Crystal & Space group & System & Theory & Remark & Result & expt. \\
\hline
W6PCl17 & C2 & (100) surface, ending in Cl over 3 Cl, from the bulk band edges & HSE06 hybrid DFT & - & CBM depth below vacuum 5.35 eV & - \\
LaPd2PtP & P4/nmm, tetragonal & - & r2SCAN meta-GGA & - & average Bader volume per La atom 19.8 Å3; average Bader volume per Pd atom 18.0 Å3; average Bader volume per Pt atom 21.4 Å3; average Bader volume per P atom 15.4 Å3 & - \\
LiRhI4 & C2/m & - & r2SCAN+rVV10 & - & calculated minimum direct energy gap 1.20 eV; calculated Eg^SOC 0.61 eV & - \\
CuSb & P6_3/mmc, hexagonal & (11-21) facet & GGA-PBEsol & - & electron work function 4.47 eV & - \\
NaV2Cl6 & C2/m, monoclinic & - & r2SCAN+U & - & mean Bader charge on sodium atoms 0.90 e; mean Bader charge on vanadium atoms 1.64 e; mean Bader charge on chlorine atoms -0.70 e & - \\
Rb3Dy2HoS6 & C2/m, monoclinic & - & r2SCAN+rVV10 & 4f levels left out & E_hull 0.0 meV atom⁻¹; mass per unit volume 4.86 g/cm3 & - \\
Bi3Se4 & R-3m, rhombohedral & - & r2SCAN+rVV10 & - & formation energy from the elements -0.34 eV/atom & formation enthalpy -204.5 kJ/mol (powder, 298 K, EMF of concentration cells) \\
thortveitite-type In2Si2O7 & - & - & G0W0@r2SCAN & - & bandgap calculated with G0W0 5.75 eV & - \\